Simulation summary

PBE run on HfMoSi4 (P4/mmm, tetragonal) finished: density of states within about 0.2 eV of the Fermi energy = 0.281 states/eV per atom
rVV10 run on GeGaSbTe4, atomically thin sheet, double layer, interlayer rotation 180°, Te at the Ga top site finished: density of states within about 0.2 eV of the Fermi energy = 0.685 states/eV per atom, bilayer binding energy = 0.438 J/m^2
PBEsol run on Mo2RhPt (P4mm, tetragonal) finished: volume = 14.8 Å³/atom
the RPA on formation and cohesion (on PBEsol's orbitals) run on lanthanum diantimonide (C2/m, monoclinic) finished: random-phase-approximation (RPA) formation energy = -0.95 eV atom⁻¹ [expt.: LaSb2 (Cmce): formation enthalpy -276 kJ/mol (300 K, direct-reaction isoperibol calorimetry)]
r2SCAN+D4 run on AgICl4 (Ibam, orthorhombic) finished: mass per unit volume = 3.82 g/cm3, energy above the lowest-energy combination of other phases = 8 meV per atom
r2SCAN run on HfMoB2 (Amm2, orthorhombic) finished: volume = 11.4 Å³/atom
r2SCAN run on URhPdGaGe (P4/nmm, tetragonal) finished: largest atomic magnetic moment = 2.53 Bohr magnetons, μ_0M = 0.00 T, absolute DOS spin polarization at E_F = 0.0 %, energy by which FM order is favored over the best competing order = -94 meV per magnetic atom
r2SCAN run on Sc5N4 (R-3m, rhombohedral) finished: magnetic moment = 0.00 Bohr magnetons per atom
r2SCAN run on scheelite-type zirconium germanate finished: mass per unit volume = 6.02 g/cm3, energy above the lowest-energy combination of other phases = -15 meV per atom, energy of cohesion = 6.29 eV atom⁻¹
PET-OMAD-S (machine-learned potential) run on cubic LAO (Pm-3m, cubic), at 6 GPa finished: volume = 10.6 Å³/atom [expt.: LaAlO3 (Pm-3m) at ambient pressure: volume 11.08 Å³/atom (diffraction)]
linear response in PBEsol run on PdH (Fm-3m) finished: λ_ep = 1.76
r2SCAN+U run on FeRuI6 (P-31m) finished: mass per unit volume = 5.04 g/cm3, energy above the lowest-energy combination of other phases = 58 meV per atom
r2SCAN run on NaBH3 (P6_3mc, hexagonal) finished: magnetic moment = 0.00 Bohr magnetons per atom
r2SCAN run on LiPHF5 (P-1, triclinic) finished: mass per unit volume = 2.54 g/cm3, energy above the lowest-energy combination of other phases = 29 meV per atom, energy of cohesion = 3.97 eV atom⁻¹
r2SCAN run on LaOsSi (P4/nmm, tetragonal) finished: mass per unit volume = 9.08 g/cm3, energy above the lowest-energy combination of other phases = -45 meV per atom, energy of cohesion = 6.28 eV atom⁻¹, DOS at E_F = 0.72 per eV per atom
PBEsol run on TaSBr (Imm2) finished: formation energy per atom = -1.01 eV atom⁻¹
SCAN run on calcium acetylide (I4/mmm, tetragonal), at 5 GPa finished: volume = 14.8 Å³/atom [expt.: CaC2 (P-1) at ambient pressure: volume 16.32 Å³/atom (diffraction)]
PBEsol run on TaGa3 (I4/mmm, tetragonal) finished: electrical resistivity at 300 K = 27.6 μΩ-cm
vdW-DF run on antifluorite Li2Te (Fm-3m), +2.4% uniaxial strain along [111], other dimensions held finished: effective mass of electrons = 0.27 m₀
r2SCAN+U run on Ni3MnFe2O8 (R-3m, rhombohedral) finished: volume = 10.2 Å³/atom
PBEsol run on nickel monoboride (Pnma, orthorhombic) finished: bulk modulus B = 280 GPa
PBE run on corundum-type indium(III) oxide (R-3c, rhombohedral) finished: bulk modulus B = 150 GPa [expt.: bulk modulus 176 GPa (powder, room-temperature X-ray diffraction in a diamond anvil cell)]
r2SCAN+rVV10 run on Zn2AlSbSe2 (P3m1, trigonal) finished: mass per unit volume = 4.89 g/cm3, energy above the lowest-energy combination of other phases = 39 meV per atom, energy of cohesion = 3.14 eV atom⁻¹
r2SCAN run on Lu3In (Pm-3m, cubic) finished: formation energy per atom = -0.28 eV atom⁻¹